Pd3Pb (Pm-3m, 4 atoms per cell, diffraction) | measured | unit cell volume 64.65 Å³
K2CdP2O7 (C2/c, 48 atoms per cell, diffraction) | measured | unit cell volume 661.2 Å³
NaMnBi (P4/nmm, 6 atoms per cell, powder, 16 K, neutron diffraction) | measured | unit cell volume 157.2 Å³
KPrS2 (R-3m, hexagonal axes, 12 atoms per cell) | measured | unit cell volume 333.2 Å³
Mg2VO4 (spinel, Fd-3m, Z = 8) | measured | unit cell volume 584.3 Å³
CaV3O7 (Pnma, 44 atoms per cell, 219 K, diffraction) | measured | unit cell volume 572.2 Å³
LiPb (β, CsCl type, Pm-3m, 2 atoms per cell, high-temperature phase) | measured | unit cell volume 43.95 Å³
TmMnO3 (hexagonal, P63cm, 30 atoms per cell) | measured | unit cell volume 362.8 Å³
Fe3O4 (Fd-3m, 56 atoms per cell) | measured | unit cell volume 592.7 Å³
Pu2Pt3Si5 (orthorhombic U2Co3Si5-type, Ibam, 40 atoms per cell, single crystal, single-crystal X-ray diffraction) | measured | unit cell volume 683 Å³
Mn23C6 (Cr23C6 type, Fm-3m, Z = 4, X-ray diffraction) | measured | unit cell volume 1194 Å³
LiPr2IrO6 (P21/c, Z = 2, diffraction) | measured | unit cell volume 241.6 Å³